We ran r2SCAN on orthorhombic BaMg₆Zn₆ in Immm, No. 71 and found that its energy above hull is 39 meV/atom, its cohesive energy is 1.76 eV/atom, its states at Fermi level is 0.32 per eV per atom, its unenhanced Sommerfeld coefficient is 9.8 mJ/(mol K²) and its density is 4.38 g/cm³. When rhombohedral GaNZr₂ in R3m, No. 160 is calculated with r2SCAN, the energy above hull is 96 meV/atom, the cohesive energy is 5.99 eV/atom, the states at Fermi level is 0.37 per eV per atom, the unenhanced Sommerfeld coefficient is 3.48 mJ/(mol K²) and the density is 6.84 g/cm³. We ran PBEsol+DMFT on Ti2TaAl3 in Cmmm and found that its electronic heat capacity coefficient γ is 10.284 mJ/(mol K²). We ran r2SCAN on tetragonal EuGe₃Ir in I4mm, No. 107 and found that its energy above hull is 0.0 meV/atom, its cohesive energy is 4.83 eV/atom, its states at Fermi level is 0.46 per eV per atom, its unenhanced Sommerfeld coefficient is 5.40 mJ/(mol K²), its density is 9.48 g/cm³ and its formation energy with spin-orbit coupling is -0.637 eV/atom. When purple plague (Al₂Au) is calculated with r2SCAN, the electron phonon coupling lambda is 0.35, the three lowest branches share of lambda is 39 %, the superconducting temperature is 0.00 K, the superconducting temperature anisotropic is 0.00 K, the Sommerfeld coefficient with phonon enhancement is 2.8 mJ/(K² mol of formula units) and the states of both spins at Fermi level is 0.29 per eV per atom. In the lab, it shows a superconducting temperature of 0.15982 K (R-SQUID noise thermometry) and a Sommerfeld coefficient of 3.03 mJ/(mol K²) (CaF2 type, low-temperature calorimetry). When monoclinic Cu₂HgS₃SeSn in Cm, No. 8 is calculated with r2SCAN, the energy above hull is 26 meV/atom, the cohesive energy is 3.23 eV/atom, the states at Fermi level is 0.004 per eV per atom, the unenhanced Sommerfeld coefficient is 0.072 mJ/(mol K²), the density is 5.83 g/cm³ and the formation energy with spin-orbit coupling is -0.372 eV/atom. We ran PBEsol+DMFT on Mn2N in P63/mmc (at 4 GPa) and found that its electronic heat capacity coefficient γ is 9.243 mJ/(mol K²). We ran r²SCAN+rVV10 on monoclinic I₄Ra₄Rh in C2/m, No. 12 and found that its energy above hull is 39 meV/atom, its cohesive energy is 3.41 eV/atom, its states at Fermi level is 0.27 per eV per atom, its unenhanced Sommerfeld coefficient is 5.76 mJ/(mol K²), its density is 5.89 g/cm³ and its formation energy with spin-orbit coupling is -1.362 eV/atom. We ran r2SCAN on tetragonal CIn₄La₉ in I4/m, No. 87 and found that its energy above hull is 18 meV/atom, its cohesive energy is 4.24 eV/atom, its states at Fermi level is 0.60 per eV per atom, its unenhanced Sommerfeld coefficient is 19.7 mJ/(mol K²) and its density is 6.28 g/cm³. When tetragonal BeGa₂O₄ in I4̄2d, No. 122 is calculated with r²SCAN, quasi-harmonic to first order, at constant pressure, with the electrons' part, if any, the heat capacity at constant pressure at 300 K by r2SCAN is 117.6 J/(mol K). When tetragonal As₂CoFeNa in I4̄m2, No. 119 is calculated with r2SCAN, the energy above hull is 64 meV/atom, the cohesive energy is 3.53 eV/atom, the states at Fermi level is 0.13 per eV per atom, the unenhanced Sommerfeld coefficient is 1.55 mJ/(mol K²) and the density is 5.22 g/cm³. When Sc3Hg4Cd in R-3m is calculated with r2SCAN, the energy above hull is 0.0 meV/atom, the cohesive energy is 2.29 eV/atom, the states at Fermi level is 0.53 per eV per atom, the unenhanced Sommerfeld coefficient is 10.00 mJ/(mol K²), the density is 10.26 g/cm³ and the formation energy with spin-orbit coupling is -0.474 eV/atom. We ran PBEsol+DMFT on trigonal IrNi₃Rh₅ in P31m, No. 157 (fixed Co₅IrNi₃ cell) and found that its electronic heat capacity coefficient γ is 36.288 mJ/(mol K²). We ran r2SCAN on tetragonal HfN₄Sc₄ in I4/m, No. 87 and found that its energy above hull is 58 meV/atom, its cohesive energy is 6.52 eV/atom, its states at Fermi level is 0.26 per eV per atom, its unenhanced Sommerfeld coefficient is 5.58 mJ/(mol K²), its density is 5.97 g/cm³ and its formation energy with spin-orbit coupling is -1.896 eV/atom. When triclinic MnNb₄O₁₂ in P1, No. 1 is calculated with r²SCAN+U, the vibrational entropy (50 K) is 17 J/(mol K), the vibrational entropy (100 K) is 68 J/(mol K), the vibrational entropy (200 K) is 192 J/(mol K), the vibrational entropy (298 K) is 304 J/(mol K), the vibrational entropy (600 K) is 552 J/(mol K) and the vibrational entropy (1000 K) is 756 J/(mol K). When cubic CGa₂V₃ in P4₁32, No. 213 is calculated with PBEsol+DMFT at 600 K with a fixed double counting, the magnetic ions' share of the states at the poorer edge of the gap by DMFT, taken as 0 if there is no gap or a wide band sets it is 0.00 % and the electronic heat capacity coefficient by DMFT is 8.04 mJ/(mol K²). When rhombohedral AlCTi₂ in R3̄m, No. 166 is calculated with PBEsol+DMFT, the electronic heat capacity coefficient γ is 3.456 mJ/(mol K²). In experiments on AlCTi2 (MAX phase, P63/mmc), the Sommerfeld coefficient is 4.6 mJ/(mol K²) (low-temperature heat capacity). We ran r2SCAN on orthorhombic Au₅La₆Zn in Immm, No. 71 and found that its energy above hull is 51 meV/atom, its cohesive energy is 4.27 eV/atom, its states at Fermi level is 0.69 per eV per atom, its unenhanced Sommerfeld coefficient is 19.7 mJ/(mol K²), its density is 9.71 g/cm³ and its formation energy with spin-orbit coupling is -0.771 eV/atom. We ran r2SCAN on tetragonal CaRh₂Zr in P4/mmm, No. 123 and found that its energy above hull is 0.0 meV/atom, its cohesive energy is 5.39 eV/atom, its states at Fermi level is 0.38 per eV per atom, its unenhanced Sommerfeld coefficient is 3.56 mJ/(mol K²) and its density is 7.42 g/cm³. When CsCdP3O9 in Pnma is calculated with r2SCAN, the vibrational entropy (50 K) is 41 J/(mol K), the vibrational entropy (100 K) is 104 J/(mol K), the vibrational entropy (200 K) is 209 J/(mol K), the vibrational entropy (298 K) is 291 J/(mol K), the vibrational entropy (600 K) is 479 J/(mol K) and the vibrational entropy (1000 K) is 640 J/(mol K). When orthorhombic In₂Ir₂RuSnY₃ in Amm2, No. 38 is calculated with r2SCAN, the energy above hull is 19 meV/atom, the cohesive energy is 5.28 eV/atom, the states at Fermi level is 0.67 per eV per atom, the unenhanced Sommerfeld coefficient is 14.22 mJ/(mol K²), the density is 9.60 g/cm³ and the formation energy with spin-orbit coupling is -0.716 eV/atom. We ran r2SCAN on tetragonal La₅Sc₄Si₄ in I4/m, No. 87 and found that its energy above hull is 60 meV/atom, its cohesive energy is 4.77 eV/atom, its states at Fermi level is 0.52 per eV per atom, its unenhanced Sommerfeld coefficient is 16.1 mJ/(mol K²) and its density is 4.74 g/cm³. We ran r2SCAN on CuAu-ordered Ga2AsP in P-4m2 and found that its isochoric heat capacity (50 K) is 22.0 J/(mol K), its isochoric heat capacity (100 K) is 50.8 J/(mol K), its isochoric heat capacity (200 K) is 80.0 J/(mol K), its isochoric heat capacity (298 K) is 90.0 J/(mol K), its isochoric heat capacity (600 K) is 97.2 J/(mol K) and its isochoric heat capacity (1000 K) is 98.8 J/(mol K). We ran r²SCAN, quasi-harmonic to first order, at constant pressure, with the electrons' part, if any on monoclinic LaO₄Ta in C2/c, No. 15 and found that its heat capacity at constant pressure at 300 K by r2SCAN is 118.8 J/(mol K). When tetragonal Ag₃PtTi₈ in P4/mmm, No. 123 is calculated with r2SCAN, the energy above hull is 56 meV/atom, the cohesive energy is 4.52 eV/atom, the states at Fermi level is 0.52 per eV per atom, the unenhanced Sommerfeld coefficient is 14.6 mJ/(mol K²), the density is 7.40 g/cm³ and the formation energy with spin-orbit coupling is -0.206 eV/atom. When orthorhombic ordered MoSn₁.₅Si₀.₅ in Fmm2, No. 42 is calculated with PBEsol+DMFT, the electronic heat capacity coefficient γ is 3.534 mJ/(mol K²). When orthorhombic Cu₃O₅Sr₂ in Cmmm, No. 65 (biaxially strained by -2% in the (010) plane) is calculated with PBEsol+DMFT, the electronic heat capacity coefficient γ is 9.58 mJ/(mol K²). We ran r2SCAN on orthorhombic ErPt in Pnma, No. 62 (remark: 4f levels left out) and found that its energy above hull is 0.0 meV/atom, its states at Fermi level is 0.52 per eV per atom, its unenhanced Sommerfeld coefficient is 2.44 mJ/(mol K²), its density is 14.2 g/cm³ and its formation energy with spin-orbit coupling is -1.416 eV/atom. In the lab, ErPt (Pnma) shows a formation enthalpy of -237 kJ/mol (powder, direct synthesis calorimetry). We ran r²SCAN+rVV10 on orthorhombic Ba₅Cd₂FSb₅ in Cmcm, No. 63 and found that its energy above hull is 0.0 meV/atom, its cohesive energy is 3.66 eV/atom, its states at Fermi level is 0.05 per eV per atom, its unenhanced Sommerfeld coefficient is 1.4 mJ/(mol K²), its density is 5.80 g/cm³ and its formation energy with spin-orbit coupling is -1.456 eV/atom. When tetragonal LiNaS in P4/nmm, No. 129 is calculated with PBEsol, the lowest optical phonon at the zone centre (negative if imaginary) is 138.6 cm⁻¹, the mean linear thermal expansion coefficient at 300 K is 27.20 10⁻⁶/K, the thermal expansion coefficient across the c axis at 300 K is 32.12 10⁻⁶/K, the thermal expansion coefficient along the c axis at 300 K is 17.37 10⁻⁶/K, the mean Grüneisen parameter at 300 K is 1.441 and the heat capacity at constant pressure at 300 K is 68.43 J/(mol K). We ran PBEsol+DMFT on orthorhombic ordered Ba₀.₅Sr₀.₅FeRhP₂ in C222, No. 21 and found that its electronic heat capacity coefficient γ is 6.055 mJ/(mol K²). When tetragonal CoRu₂Sc₃ in P4/mmm, No. 123 is calculated with PBEsol+DMFT, the electronic heat capacity coefficient γ is 9.594 mJ/(mol K²).